{"compound": "SiNH glass (atomic ratio Si:N:H = 57:17:26, 2.455 g/cm3)", "method": "r²SCAN+rVV10", "remark": "a learned potential made the glass", "Cahill-Pohl minimum thermal conductivity at 300 K [W/(m K)]": 1.3, "Cahill-Pohl minimum thermal conductivity at high temperature [W/(m K)]": 1.7, "longitudinal speed of sound [km/s]": 7.87, "transverse speed of sound [km/s]": 4.35}
{"compound": "polar orthorhombic hafnium(IV) oxide", "space_group": "Pca2₁", "system": "tantalum atom occupying a hafnium lattice site", "method": "HSE06 hybrid DFT", "remark": "some electrons of Ta_Hf(-3) may be the host's own", "transition level above valence band (-1/-3) [eV]": 5.33, "transition level below conduction band (-1/-3) [eV]": 0.75}
{"compound": "GaIr₂Ca₂", "space_group": "C2/c", "method": "r2SCAN meta-GGA", "resistivity times mean free path along worst axis [×10⁻¹⁶ Ω m²]": 30.1}
{"compound": "Ti₇Sr₂O₁₆", "space_group": "R3̄", "system": "300 K", "method": "r2SCAN meta-GGA", "lattice thermal conductivity [W/(m K)]": 2.4, "isotopically pure lattice thermal conductivity [W/(m K)]": 2.4, "lattice thermal conductivity in 100 nm grains [W/(m K)]": 2.3, "lattice thermal diffusivity [mm²/s]": 0.81, "isochoric heat capacity [MJ/(m³ K)]": 2.90, "heat capacity weighted anharmonic linewidth percent of frequency": 6.0}
{"compound": "alpha-silver orthovanadate", "method": "HSE06 hybrid DFT", "net moment [μB/atom]": 0.0}
{"compound": "Mn2FeGe", "space_group": "F-43m", "method": "DFT (PBEsol)", "remark": "doubtful", "bulk modulus [GPa]": 225}
{"compound": "I4/mmm Pt2Si(101) on P4/mmm TiAlN2(001) [rock salt (100)]", "method": "r²SCAN+rVV10", "work of separation [J/m²]": 2.50, "shortest distance across [Å]": 2.20, "contact potential [eV]": 3.42}
{"compound": "Tl3Fe2S4", "space_group": "Pnma", "method": "r2SCAN meta-GGA", "volume [Å³/atom]": 25, "expt.": "volume 24.50 Å³/atom (diffraction)"}